Experimental results

Experiments find that BiFeO3 (rhombohedrally distorted perovskite, R3c, hexagonal axes, 30 atoms per cell, single crystal, 300 K, hexagonal setting, single-crystal X-ray diffraction) has a unit cell volume of 372.7 Å³.